First-principles data

At the DFT-r2SCAN level, the (100) surface of Ho4NiGa12 [Im-3m, No. 229] (half a layer of Ga termination above Ho4Ga2) shows a work function of 3.27 eV.
According to r2SCAN + spin-orbit coupling, Cu2NiSbS4 [I-42m, No. 121] has a Ni orbital magnetic moment (spin quantization axis along [110]) of 0.067 μ_B.
When MnSe (P63mc) is measured, the band gap is 3.5 eV (nanostructure, optical gap). At the DFT-HSE06 level, manganese selenide [P63mc, No. 186] shows a computed E_g of 3.28 eV.
As measured, EuMnO3 (Pnma) has a volume of 11.67 Å³/atom (diffraction). At the BEEF-vdW level, europium manganite [Pnma, No. 62] shows a volume per atom of 11.6 Å3/atom.
According to r2SCAN+D3(BJ), a 2D form of SnSSe [P63mc, No. 186] (N = 3 layers) (remark: doubtful) has a surface EA of 5.87 eV.
At the vdW-DF3-opt1 level, WRu2Zn [Fm-3m, No. 225] (under an applied pressure of 2.5 GPa) shows a DOS within ~0.2 eV of E_F of 0.157 states/eV per atom and an average Fermi velocity of 5.173 10⁵ m/s.
According to r2SCAN+U, La2MnRhO6 [C2/m, No. 12] has a C11 of 251 GPa, a C12 of 104 GPa, a C13 of 137 GPa, a C22 of 281 GPa, a C23 of 152 GPa and a C33 of 267 GPa.
According to DFT-r2SCAN, La6Ir3As [P21/m, No. 11] has an ω_p of 1.62 eV, a √⟨v_F²⟩ of 2.34 ×10⁵ m/s, a ρ_0 × λ of 47.9 ×10⁻¹⁶ Ω m², an ω_p,min of 1.40 eV, a maximum plasma frequency of 1.80 eV and a best-axis ρλ of 39.0 ×10⁻¹⁶ Ω m².